Calculated properties

r²SCAN run on ordered NbAs0.5P0.5 (P-6m2) finished: elastic Debye temperature = 509.5 K
SevenNet-0 (machine-learned potential) run on L1₁-ordered CuPt (remark: without LO-TO splitting) finished: top optical phonon = 241 cm-1
r2SCAN, for one domain at 0 K run on AlGaCaS4 (I-4) finished: size of the longitudinal piezoelectric coefficient d along c = 0.0 pC/N
r²SCAN run on Au5EuKSi3 (P4mm) finished: density = 10.23 g/cm³, energy above competing phases = 41 meV/atom, cohesive energy = 3.82 eV/atom, states at Fermi level = 0.37 per eV per atom
HSE run on ThAu2CaO4 (C2/m) finished: energy of formation = -2.2 eV/atom
PET-OMat, quasi-harmonic to first order (on a structure that the potential relaxed and DFT didn't) run on Na2LiNdBi2 (P3m1) finished: mean linear thermal expansion at 300 K by a learned potential = 11.5 10⁻⁶/K, mean Grüneisen parameter at 300 K by a learned potential = 0.53, thermal expansion along a at 300 K by a learned potential = 20.9 10⁻⁶/K, thermal expansion along b at 300 K by a learned potential = 20.9 10⁻⁶/K, thermal expansion along c at 300 K by a learned potential = -7.2 10⁻⁶/K
r2SCAN+rVV10 run on Ag2SiSe3 (P-1) finished: energy of formation = -0.3 eV/atom
r²SCAN run on CuKP (P-6m2) finished: lowest optical vibration at Γ = 105 cm⁻¹, highest vibration at Γ, without the longitudinal shift = 340 cm⁻¹
r2SCAN+U run on RhMnF6 (P-1) finished: density = 4.71 g/cm³
GGA-PBE run on Zn6La2Ge3 (P-62m) finished: energy of formation = -0.5 eV/atom
EAM (force field) run on AlCuTi (I4mm) (remark: doubtful: it relaxed to a cell whose proportions differ from the given one's by over 8%) finished: shear modulus (Hill average) = 33.59 GPa, Young's modulus (Hill average) = 88.33 GPa, elastic constant C11 = 141.2 GPa, elastic constant C12 = 43.62 GPa, elastic constant C13 = 69.10 GPa, elastic constant C33 = 83.67 GPa
r²SCAN run on Cu (Fm-3m), +3% uniaxial strain along [111], other dimensions held finished: density of states within about 0.2 eV of the Fermi level = 0.289 states/eV per atom, mean Fermi velocity = 11.34 10⁵ m/s, Drude plasma energy (mean over directions) = 9.129 eV, Drude plasma energy (in the basal plane) = 9.145 eV, Drude plasma energy (along c) = 9.098 eV, resistivity times mean free path, ρλ (mean over directions) = 6.725 10⁻¹⁶ Ω m²; vs measured: unstrained Cu (Fm-3m): plasma energy = 9.3 eV (bulk, Drude parameter), plasma energy = 8.8 eV (Drude fit to optical data), plasma energy = 8.88 eV (Drude fit to measured dielectric function)
HSE run on Ta2Hf2Sr2O11 (P21/m) finished: volume = 13 Å³/atom
LDA run on half-Heusler NiTiGe (F-43m) finished: lowest optical phonon at the zone centre (negative if imaginary) = 253.6 cm⁻¹
GGA-PBEsol run on delafossite silver indium oxide, +3.6% isotropic strain within the (0001) plane finished: volume = 15 Å³/atom; vs measured: unstrained AgInO2 (R-3m): volume = 14.63 Å³/atom (diffraction)
vdW-DF-cx run on rock-salt SnSe (Fm-3m) finished: net moment = 0.0 μB/atom
GGA-PBEsol run on Al5AgTa2 (P4/mmm) finished: bulk modulus = 137 GPa
r²SCAN run on L10 ZnPt finished: energy of formation = -0.6 eV/atom
GGA-PBEsol run on ruthenium diphosphide (Pnnm), in the RuAs2 lattice finished: calculated band gap = 0.5 eV; vs measured: unstrained RuP2 (Pnnm): optical gap = 0.8 eV (300 K, direct)
HSE run on TlRb3F6 (P21/c) finished: calculated least direct gap = 5.91 eV
HSE06@PBE run on sinoite (disilicon dinitride oxide), -3% isotropic strain within the (001) plane finished: calculated smallest direct gap = 7.193 eV
PBE+rVV10L run on Janus SnSSe (P3m1) finished: calculated smallest direct gap = 1.209 eV
HSE run on Sr6N3Br2F (P-3m1) finished: calculated least direct gap = 2.85 eV
r²SCAN run on Ni5Mg (F-43m) finished: density = 7.39 g/cm³, cohesive energy = 4.12 eV/atom, states at Fermi level = 1.137 per eV per atom
HSE run on Cs3H3S2 (P4/mmm) finished: calculated least direct gap = 4.37 eV
r2SCAN+rVV10 run on indium(I) bromide (P-3m1) finished: density = 4.92 g/cm³, energy above competing phases = 111 meV/atom, cohesive energy = 2.69 eV/atom; vs measured: InBr (orthorhombic, Cmcm): density = 4.96 g/cm³
r²SCAN run on vanadium monoxide (Pbcm) finished: volume = 10 Å³/atom; vs measured: VO (Fm-3m): volume = 8.74 Å³/atom (diffraction)
GW (G0W0 from PBE) run on CsBa2AsCl2 (P-6m2), +1.5% uniaxial strain along [11-20] finished: calculated band gap = 1.7 eV
revPBE run on γ-titanium aluminide, under biaxial strain of +3% in the (001) plane, other dimensions fixed finished: lowest optical phonon at the zone centre (negative if imaginary) = 241.4 cm⁻¹
GGA-PBEsol run on MoNb (Pm-3m) finished: energy of formation = -0.1 eV/atom
r²SCAN run on CaPt2As2 (P4/nmm) finished: density = 10.00 g/cm³, energy above competing phases = 129 meV/atom, cohesive energy = 4.62 eV/atom, states at Fermi level = 0.52 per eV per atom
r2SCAN+U run on Fe3Li5F12 (P1) finished: energy of formation = -2.9 eV/atom